Ca6SiN2Se in No. 65 | r2SCAN | volume 21.6 Å3/atom
rock-salt HfN in Fm-3m | PBE | volume 11.7 Å3/atom [measured: volume 11.53 Å³/atom (diffraction)]
Mo2NbB6 in No. 166 | PET-OMAD-S (machine-learned potential) | volume 8.8 Å3/atom
PbMgRbCs in No. 129, NSP calculation | r2SCAN | volume 52.6 Å3/atom
Fe4Cs6O7Te2 in No. 164 | r2SCAN+rVV10 | volume 23.8 Å3/atom
delafossite InAgO2 in No. 166, ε_biax = +4.5% in the (0001) plane | PBEsol | volume 15.5 Å3/atom [measured: unstrained InAgO2 (R-3m): volume 14.63 Å³/atom (diffraction)]
rock-salt MgO | PBE | volume 9.6 Å3/atom [measured: volume 9.44 Å³/atom (diffraction)]
Lu2Ba3O5Cl2 in No. 139 | HSE06 | volume 19.7 Å3/atom
fcc Au, under 8 GPa | PBEsol | volume 16.3 Å3/atom [measured: Au (Fm-3m) at ambient pressure: volume 16.88 Å³/atom (293 K, diffraction)]
NbTa2N3 in No. 174 | MACE-MPA-0 (machine-learned potential) | volume 11.4 Å3/atom
Cu2TaTi in No. 187 | r2SCAN+SOC | volume 14.8 Å3/atom
ScTiSi in P4/nmm | PBEsol | volume 17.6 Å3/atom
Mo in No. 229 | MACE-MPA-0 (machine-learned potential) | volume 15.6 Å3/atom [measured: volume 15.57 Å³/atom (diffraction)]
zinc-blende GaSb in No. 216, [001] axis strained uniaxially by -1% | PBE | volume 29.9 Å3/atom
zinc-blende CdTe in F-43m, -2.4% biaxial strain in the (001) plane | PBE | volume 35.8 Å3/atom [measured: unstrained CdTe (F-43m): volume 34.01 Å³/atom (diffraction)]
BeOs2B2 in No. 71 | r2SCAN | volume 9.4 Å3/atom